First-principles data

Q: What does PBEsol give for Ca2InN (Cmcm, orthorhombic)?
A: The logarithmic average phonon frequency ω_log is 7.0 meV, the London penetration depth λL in the clean limit is 88 nm, the superconducting coherence length in the clean limit is 234 nm, the Fermi-surface variation of the superconducting energy gap Δ is 111 % and the product λ⟨ω²⟩ of EPC constant and mean square phonon frequency is 124 meV².

Q: What does r2SCAN+rVV10 give for orthorhombic SrPbO3 (Pnma, orthorhombic)?
A: The E_form is -2.00 eV per atom.
Measurements on it find a formation enthalpy of -949.4 kJ/mol (powder, 298.15 K, isoperibol solution calorimetry in 6M HCl).